Simulation summary

Q: What does MACE-MPA-0 (machine-learned potential) give for AlNO$_8$Sc$_4$Si in P2$_1$/c?
A: The wavenumber of the lowest-lying optical phonon at the Brillouin zone centre (negative if imaginary) is 77.97 cm⁻¹.

Task: estimate the MACE-MPA-0 (machine-learned potential) result for Br$_6$CsMnY in P312.
Answer: wavenumber of the lowest-lying optical phonon at the Brillouin zone centre (negative if imaginary) 33.59 cm⁻¹

Q: What does DFT (r2SCAN) give for BaSiP2O8 in C2/m?
A: The wavenumber of the lowest-lying optical phonon at the Brillouin zone centre (negative if imaginary) is 88.58 cm⁻¹, the mean electronic dielectric constant ε$_∞$ is 2.724 and the mean long-wavelength refractive index is 1.651.

Task: estimate the PET-MAD-S 1.6 (machine-learned potential) result for C$_5$Si$_2$TiW$_2$ in R3m (+1% [0001] uniaxial strain).
Answer: wavenumber of the lowest-lying optical phonon at the Brillouin zone centre (negative if imaginary) 59.18 cm⁻¹

Task: estimate the DFT (PBEsol) result for O$_4$SbSc in Cmmm.
Answer: wavenumber of the lowest-lying optical phonon at the Brillouin zone centre (negative if imaginary) 112.4 cm⁻¹, mean electronic dielectric constant ε$_∞$ 4.556, mean κ$_{lat}$ (T = 300 K) 30.55 W/(m K), lattice thermal conductivity (κ$_{xx}$ + κ$_{yy}$ + κ$_{zz}$)/3 at 300 K with one isotope per element 30.70 W/(m K) and mean long-wavelength refractive index 2.135

Task: estimate the PET-OMat-S (machine-learned potential) result for ordered CuIn$_{0.5}$Al$_{0.5}$S$_2$ in I$\bar{4}$2m.
Answer: wavenumber of the lowest-lying optical phonon at the Brillouin zone centre (negative if imaginary) 69.41 cm⁻¹

Q: What does DFT (PBEsol) give for Sn2Zn3Te5 in I-4m2?
A: The wavenumber of the lowest-lying optical phonon at the Brillouin zone centre (negative if imaginary) is -36.40 cm⁻¹.

Task: estimate the DFT (r2SCAN) result for BeTe$_4$Zn$_3$ in R3m (+4.5% shear deformation between [1$\bar{1}$00] and [0001]).
Answer: wavenumber of the lowest-lying optical phonon at the Brillouin zone centre (negative if imaginary) 36.00 cm⁻¹, mean electronic dielectric constant ε$_∞$ 7.592 and mean long-wavelength refractive index 2.755

Q: What does DFT (PBEsol) give for Co5Al4Sn in P4/mmm?
A: The wavenumber of the lowest-lying optical phonon at the Brillouin zone centre (negative if imaginary) is 78.88 cm⁻¹.

Q: What does DFT (PBEsol) give for GaO$_6$PSr$_2$ in Fm$\bar{3}$m?
A: The wavenumber of the lowest-lying optical phonon at the Brillouin zone centre (negative if imaginary) is 98.63 cm⁻¹ and the birefringence (n$_e$ − n$_o$) is 0.000.

Q: What does DFT (PBEsol) give for ordered Ga$_{0.5}$Al$_{0.5}$N in C2/m?
A: The wavenumber of the lowest-lying optical phonon at the Brillouin zone centre (negative if imaginary) is 166.9 cm⁻¹, the mean electronic dielectric constant ε$_∞$ is 6.420 and the mean long-wavelength refractive index is 2.534.
As measured, Ga0.5Al0.5N (alloy, P63mc) has an electronic permittivity of 4.4 (film, in the basal plane, infrared ellipsometry).

Task: estimate the hybrid DFT (HSE06) result for GeTe$_2$ in P4$_1$2$_1$2.
Answer: wavenumber of the lowest-lying optical phonon at the Brillouin zone centre (negative if imaginary) 27.13 cm⁻¹

Q: What does DFT (PBEsol) give for ordered Cd$_{0.5}$Hg$_{0.25}$Zn$_{0.25}$Te in P3m1 (+4.5% shear deformation between [0001] and [11$\bar{2}$0])?
A: The wavenumber of the lowest-lying optical phonon at the Brillouin zone centre (negative if imaginary) is 19.32 cm⁻¹.

Task: estimate the DFT (PBEsol) result for RaSe$_3$Sr$_2$ in P$\bar{3}$m1 (+1% (11$\bar{2}$0) biaxial strain).
Answer: wavenumber of the lowest-lying optical phonon at the Brillouin zone centre (negative if imaginary) 55.83 cm⁻¹, mean electronic dielectric constant ε$_∞$ 5.411 and mean long-wavelength refractive index 2.326

Task: estimate the MACE-MPA-0 (machine-learned potential) result for ScIrRhGa in F-43m (on the lattice of ScIrCoGa).
Answer: wavenumber of the lowest-lying optical phonon at the Brillouin zone centre (negative if imaginary) 165.8 cm⁻¹

Q: What does DFT (r2SCAN) give for SrHOBr in P63mc?
A: The wavenumber of the lowest-lying optical phonon at the Brillouin zone centre (negative if imaginary) is 38.40 cm⁻¹.

Q: What does DFT (r2SCAN) give for NbGa in Cmcm?
A: The wavenumber of the lowest-lying optical phonon at the Brillouin zone centre (negative if imaginary) is 96.88 cm⁻¹.

Q: What does DFT (PBEsol) give for Ir$_3$Li$_3$Si$_2$SnTi$_3$ in Imm2 (+2.25% (100) biaxial strain)?
A: The wavenumber of the lowest-lying optical phonon at the Brillouin zone centre (negative if imaginary) is 97.02 cm⁻¹.

Q: What does hybrid DFT (HSE06) give for ordered CdS$_{0.2}$Se$_{0.2}$Te$_{0.6}$ in R3m?
A: The wavenumber of the lowest-lying optical phonon at the Brillouin zone centre (negative if imaginary) is 22.53 cm⁻¹.

Q: What does Stillinger-Weber (force field) give for Cd$_2$Te$_3$Zn in P3m1 (+1% (0001) biaxial strain)?
A: The wavenumber of the lowest-lying optical phonon at the Brillouin zone centre (negative if imaginary) is 42.75 cm⁻¹.

Q: What does DFT (r2SCAN) give for AuPd$_3$ in I4/mmm (under biaxial strain of -2.25% in the (100) plane, other dimensions fixed)?
A: The wavenumber of the lowest-lying optical phonon at the Brillouin zone centre (negative if imaginary) is 135.9 cm⁻¹.

Task: estimate the DFT (PBEsol) result for CoTa$_2$ in I4/mcm.
Answer: wavenumber of the lowest-lying optical phonon at the Brillouin zone centre (negative if imaginary) 99.62 cm⁻¹

Task: estimate the DFT (PBEsol) result for Ca$_2$Nb$_2$O$_7$ in Cmc2$_1$ (lattice parameters set to Sr$_2$Nb$_2$O$_7$ values).
Answer: wavenumber of the lowest-lying optical phonon at the Brillouin zone centre (negative if imaginary) 14.74 cm⁻¹

Q: What does DFT (PBEsol) give for GeIrLa in P6$_3$/mmc?
A: The wavenumber of the lowest-lying optical phonon at the Brillouin zone centre (negative if imaginary) is 63.13 cm⁻¹, the phonon resistivity ρ$_{ph}$ perpendicular to c at T = 300 K is 65.09 micro-ohm cm, the e-ph resistivity at 300 K (I ∥ c) is 88.87 micro-ohm cm, the λ is 0.893 and the mean free path of electrons at 300 K is 2.577 nm.

Task: estimate the DFT (PBEsol) result for BaCaMo4O8 in Amm2 (+1.2% uniaxial strain along [001]).
Answer: wavenumber of the lowest-lying optical phonon at the Brillouin zone centre (negative if imaginary) 83.64 cm⁻¹

Q: What does DFT (r2SCAN) give for Ba2ScAgO4 in P4/mmm?
A: The wavenumber of the lowest-lying optical phonon at the Brillouin zone centre (negative if imaginary) is 78.65 cm⁻¹, the mean electronic dielectric constant ε$_∞$ is 4.475, the mean long-wavelength refractive index is 2.115 and the birefringence (n$_e$ − n$_o$) is 0.075.

Task: estimate the DFT (r2SCAN) result for Tl2SeSO5 in P1, #1 (lattice fixed to that of Cs2SeSO5).
Answer: wavenumber of the lowest-lying optical phonon at the Brillouin zone centre (negative if imaginary) 18.59 cm⁻¹

Task: estimate the DFT (r2SCAN) result for CdCu$_2$O$_4$Si in C2/m.
Answer: wavenumber of the lowest-lying optical phonon at the Brillouin zone centre (negative if imaginary) 92.86 cm⁻¹, mean electronic dielectric constant ε$_∞$ 5.271 and mean long-wavelength refractive index 2.296

Q: What does DFT (r2SCAN) give for CuAl in Pm-3m (+2.4% biaxial strain in the (001) plane, other dimensions held)?
A: The wavenumber of the lowest-lying optical phonon at the Brillouin zone centre (negative if imaginary) is 234.5 cm⁻¹.

Task: estimate the GAM result for Sc2InAl3N6 in P-3m1.
Answer: wavenumber of the lowest-lying optical phonon at the Brillouin zone centre (negative if imaginary) 83.87 cm⁻¹, mean electronic dielectric constant ε$_∞$ 8.208 and mean long-wavelength refractive index 2.865

Q: What does DFT (PBEsol) give for B$_2$KO$_6$Ta in R$\bar{3}$?
A: The wavenumber of the lowest-lying optical phonon at the Brillouin zone centre (negative if imaginary) is 107.3 cm⁻¹, the mean electronic dielectric constant ε$_∞$ is 3.389, the mean long-wavelength refractive index is 1.841 and the birefringence (n$_e$ − n$_o$) is -0.302.

Task: estimate the DFT (LDA) result for ordered LuIn$_{0.5}$Ga$_{0.5}$N$_2$ in Amm2.
Answer: wavenumber of the lowest-lying optical phonon at the Brillouin zone centre (negative if imaginary) 69.57 cm⁻¹, mean electronic dielectric constant ε$_∞$ 6.855 and mean long-wavelength refractive index 2.618